{"formula": "pyrite-type NiS2", "sg": "Pa-3", "case": "double counting: fixed, kelvin: 600", "xc": "PBEsol+DMFT at 600 K with a fixed double counting, paramagnetic", "DMFT mass enhancement 1/Z": 1.9, "Sommerfeld parameter γ per f.u. in dynamical mean-field theory (DMFT) [mJ/(mol K²)]": 8.8, "largest long-lived local moment of the paramagnet along a single axis from dynamical mean-field theory [Bohr magnetons]": 0.5, "maximum DMFT instantaneous local moment √⟨m_z²⟩ [Bohr magnetons]": 1.14}
{"formula": "CaMg2Au", "sg": "Cmcm, orthorhombic", "xc": "r2SCAN", "cell volume per atom [Å^3/atom]": 23.9}
{"formula": "Ho3TaO7", "sg": "C2221", "case": "(101) surface", "xc": "r2SCAN", "E_surf [J m-2]": 0.96}
{"formula": "sodium tantalate (NaTaO3)", "sg": "R-3c, rhombohedral", "expt.": "NaTaO3 (Pnma): volume 11.74 Å³/atom (diffraction)", "xc": "r²SCAN+rVV10", "cell volume per atom [Å^3/atom]": 11.7}
{"formula": "TmAg4Ga", "sg": "P6_3mc, hexagonal", "xc": "r2SCAN", "formation energy [eV/atom]": -0.23}
{"formula": "dichromium pentoxide (Cr2O5)", "sg": "C2/c, monoclinic", "xc": "r2SCAN", "density [g/cm^3]": 3.51, "cohesive energy E_c [eV/atom]": 4.89, "N(E_F) [per eV per atom]": 0.065}
{"formula": "Sc3GaO", "sg": "Pm-3m, cubic", "xc": "r2SCAN", "formation energy [eV/atom]": -1.64}
{"formula": "Cs2NiO4", "sg": "Pnma, orthorhombic", "xc": "r²SCAN+U", "formation energy [eV/atom]": -0.87}
{"formula": "Na3MoF6", "sg": "P2_1/c, monoclinic", "xc": "r²SCAN+U", "calculated smallest direct gap [eV]": 4.41}
{"formula": "titanium nitride (TiN)", "case": "uniaxial strain ∥ [111]: +2%", "xc": "MEAM (force field)", "strain energy per atom [meV atom⁻¹]": 5.371, "uniaxial stress (tension positive) [GPa]": 8.999}
{"formula": "CaIr4Ga4", "sg": "Imm2, orthorhombic", "xc": "r2SCAN", "cell volume per atom [Å^3/atom]": 16.6}
{"formula": "GdSbO4", "sg": "I41/a", "xc": "r2SCAN", "magnetic moment [μB/atom]": 0.00}
{"formula": "(Se2S6)(I2)", "sg": "C2/c", "xc": "r²SCAN+D3", "magnetic moment [μB/atom]": 0.00}
{"formula": "Ni3TaSe4", "sg": "P-43m", "xc": "r²SCAN+rVV10", "calculated E_gap [eV]": 0.00}
{"formula": "Lu3C4", "sg": "P4/mmm", "case": "no spin", "xc": "r2SCAN", "density [g/cm^3]": 10.01, "cohesive energy E_c [eV/atom]": 6.68, "N(E_F) [per eV per atom]": 0.25}
{"formula": "Li3Ga2", "sg": "R-3m", "xc": "PBEsol", "formation energy [eV/atom]": -0.34}